Computed values

With r²SCAN with HSE06 band edges, we obtain for a missing Zn atom in Ag2Zn3F8 (space group C2/m) (2a site, fractional coordinates 0, 0, 0, growth limit where the defect forms most readily) (remark: further charges may be stable) a formation energy with Fermi level at valence band top (charge -1) of 1.25 eV and a formation energy with Fermi level at valence band top (charge -2) of 4.06 eV.

Calculations on WCl4 (space group P-1) with r²SCAN+U+rVV10 yield a shear modulus of 9.9 GPa, a Young's modulus of 25.2 GPa, a Poisson ratio of 0.27, a density of 4.39 g/cm³, a hydrostatic bulk modulus of 16.7 GPa and a universal anisotropy index of 1.3. Measurements on WCl4 (C2/m) find a density of 4.624 g/cm³ (298 K).

Calculations on InAl4As2Sb3 (space group Cm) (ε_[010] = +1%, uniaxial) with DFT-PBEsol (remark: without LO-TO splitting) yield a highest zone-center phonon of 338 cm-1.

Calculations on Na2LiAc3Sb3H3 (space group R32) with DFT-r2SCAN yield a hole mass (harmonic mean over directions) of 0.843 m_e, a shear modulus (Hill average) of 31.85 GPa, a Young's modulus (Hill average) of 79.14 GPa, a highest zone-centre vibration of the computed cell of 885.0 cm⁻¹, an energy of mixing from LiAcSbH and NaAcSbH in the P3m1 structure of 1.829 meV/atom and a Poisson's ratio (Hill average) of 0.242.

Calculations on Ni2B (space group I4/mcm) (ε_[001] = +0.5%, uniaxial) with PET-OMAD-S (machine-learned potential) yield a volume of 8.5 Å³/atom. In the lab, unstrained Ni2B (I4/mcm) shows a volume of 8.82 Å³/atom (diffraction).

With MPB, on r²SCAN with the gap of G0W0 from r²SCAN, we obtain for BaB4O7 (space group Pmn21) (gap: G0W0) a shortest wavelength at which a waveguide's dispersion is anomalous of 441 nm.

With r²SCAN with HSE06 band edges, we obtain for TiZn on amorphous Al2O3 (remark: a learned potential made the glass; doubtful) a hole barrier of 4.578 eV.

With r²SCAN+rVV10, we obtain for TaVW2S8 (space group Pmm2) a shear modulus of 35.9 GPa, a Young's modulus of 89.0 GPa, a Poisson ratio of 0.24, a density of 6.47 g/cm³, a hydrostatic bulk modulus of 42.2 GPa and a universal anisotropy index of 6.9.

Calculations on Y2B3C (space group Pmm2) with DFT-r2SCAN yield a formation energy of -0.52 eV/atom.

With r²SCAN+U, we obtain for NiV2O6 (space group C2/m) a formation energy of -2.10 eV/atom.

Calculations on Hf2Ti2C3 (space group R-3m) with DFT-PBEsol yield a volume of 12.7 Å³/atom.

With DFT-r2SCAN, we obtain for Ba2Zn2As2O (space group C2/m) a field gradient Vzz (O) of 7.27 ×10²¹ V/m², a field gradient's asymmetry (O) of 0.01, a quadrupole coupling size (O) of 4.50 MHz and a highest NQR line (O) of 1.35 MHz.

With DFT-r2SCAN, we obtain for Ba2CuCoN2 (space group P21/c) a density of 5.72 g/cm³, an energy above competing phases of 1 meV/atom, a cohesive energy of 4.23 eV/atom and a states at Fermi level of 0.03 per eV per atom.

With r²SCAN+rVV10, we obtain for Ba2TiO4 (10-1) with a K2Se3 (100) overlayer a work of separation of 0.79 J/m², a shortest distance across of 2.64 Å and an interface dipole of 1.50 eV.

With DFT-PBEsol, we obtain for TiAl7 (space group Fm-3m) a resistivity at 300 K of 20.2 μΩ cm.

With r²SCAN+rVV10 shifted to the HSE06 gap, we obtain for PI3 (space group P63) a calculated onset above band gap of 0.01 eV, an onset of direct absorption at 10 per μm of 3.05 eV, a direct absorption at 589 nm of 0.00 per μm and an efficiency of an ideal solar cell 0.5 μm thick by direct absorption of 7.8 %.